Simulation summary

Task: estimate the r2SCAN+rVV10 result for Mg(ClO2)2 (C2/c).
Answer: volume per atom 14 A^3/atom

Q: What does PBEsol give for Ti₂CGe MAX phase (P6₃/mmc, hexagonal)?
A: The phonon-limited basal-plane resistivity at 300 K is 15.02 uOhm cm, the phonon-limited resistivity along the c axis at 300 K is 18.94 uOhm cm, the electron-phonon interaction constant lambda is 0.322 and the electron mean free path (EMFP) at 300 K is 8.755 nm.
When Ti2CGe (P63/mmc) is measured, the resistivity is 30 μΩ cm (211 MAX phase, 300 K).

Task: estimate the r²SCAN result for HfFe6Be6 (Immm).
Answer: density ρ 6.92 g/cc, decomposition energy ΔE_d (compound minus competing phases) 75 meV atom⁻¹, cohesive energy per atom 4.54 eV/atom and Fermi-level density of states 0.43 per eV per atom

Task: estimate the r²SCAN result for NiLiO₂ (I4₁/amd, tetragonal).
Answer: formation enthalpy -1.5 eV/atom
As measured, NiLiO2 (R-3m) has a formation enthalpy of -593.2 kJ/mol (powder, 298 K, high-temperature oxide melt drop solution calorimetry).

Q: What does PBE0@PBE give for CaO?
A: The theoretical smallest valence-to-conduction band gap at the same k-point is 6.774 eV.
As measured, CaO (Fm-3m) has a smallest direct gap of 6.88 eV (NaCl type, single crystal, 2 K, direct gap at X point).

Q: What does rVV10 give for ZrHf₃S₈ (P3̄m1, trigonal)?
A: The formation enthalpy is -1.7 eV/atom.

Q: What does HSE06 give for NbTaAg₂O₆ (C2/m, monoclinic)?
A: The theoretical bandgap energy is 3.2 eV.

Task: estimate the r2SCAN+rVV10 result for Bi₂Sr₄O (I4/mmm, tetragonal).
Answer: magnetization M 0.0 μB/atom

Task: estimate the PBEsol result for Cu₃SbTe₄ (P4̄3m, cubic).
Answer: formation enthalpy 0.0 eV/atom

Q: What does PBE give for Hf2NbNiSi4 (Pm)?
A: The avg. distance from Hf to its 8 NNs is 2.799 Å.

Task: estimate the PBEsol result for SnAuAg (I4/mmm, tetragonal).
Answer: formation enthalpy -0.1 eV/atom

Q: What does r2SCAN+rVV10 give for W₄RbS₈ (P1̄, triclinic)?
A: The plasma frequency anisotropy ω_p,max/ω_p,mid is 6.9.

Q: What does AM05 give for GaBPSb (P3m1, trigonal)?
A: The formation enthalpy is 0.0 eV/atom.

Task: estimate the PBE result for a nanosheet of ZrSnF₆ (+1% biaxial strain in its plane).
Answer: E_strain 0.301 meV atom⁻¹ and average in-plane stress (tensile positive) 0.585 N/m

Task: estimate the PBE0@PBE result for Mo₂S₃Se (P3m1, trigonal) (+3.6% uniaxial strain along [11-20], other dimensions held).
Answer: theoretical bandgap energy 1.7 eV
Experimentally, Mo2S3Se (alloy, P63/mmc) has an optical gap of 1.79 eV (1 layer, photoluminescence).

Q: What does SCAN give for Al₂Mg (Fd3̄m, cubic)?
A: The N(E) within ~0.4 eV of E_F is 0.386 states/eV per atom.